Calculated properties

* monoclinic MnPS₃ in C2/m, #12: DFT-r2SCAN spin moment of manganese 4.36 Bohr magnetons; vs experimental value: ordered moment = 4.43 μB (monoclinic layered, antiferromagnetic, for Mn, neutron powder diffraction)